DFT results

At the revTPSS level, hexagonal Pd2Ge in P-62m shows an E_form of -0.6 eV atom⁻¹.

According to GGA-PBEsol, strontium magnesium tin oxide (SrMgSn2O6) in R3 has an E_form of -2.2 eV atom⁻¹.

According to RPA@r2SCAN, vanadium monoboride (VB) in Pnma has an E_form of -0.8 eV atom⁻¹. Experimentally, VB (Cmcm) has a formation enthalpy of -138.49 kJ/mol (298 K).

According to r2SCAN+U, strontium lanthanum manganese oxide (SrLaMnO4) in Cmcm has an E_form of -3.0 eV atom⁻¹.

At the r²SCAN level, rock-salt rubidium bromide in Fm-3m shows an E_form of -2.0 eV atom⁻¹. As measured, RbBr (Fm-3m) has a formation enthalpy of -93.5 kcal/mol (298 K).

At the r²SCAN level, hafnium titanium nitride (HfTi2N4) in C2/m shows an E_form of -1.7 eV atom⁻¹.

At the r²SCAN level, MnIn4 intermetallic in Im-3m shows an E_form of 0.0 eV atom⁻¹.

At the MACE-MPA-0 (machine-learned potential) level, SrCu2In5 in C2/m shows an E_form of -0.2 eV atom⁻¹.

At the PET-OMat-S (machine-learned potential) level, scandium indium nitride (Sc3InN4) in Pmmn shows an E_form of -1.4 eV atom⁻¹.

According to r²SCAN, Mg2PbZnSe4 in Pm has an E_form of -1.0 eV atom⁻¹.

At the r²SCAN level, SrRhGa3 intermetallic in I4mm shows an E_form of -0.6 eV atom⁻¹.

At the r2SCAN+U level, elpasolite UNaCs2Cl6 shows an E_form of -2.3 eV atom⁻¹. In the lab, it shows a formation enthalpy of -2.28 eV/atom (298.15 K, solution calorimetry).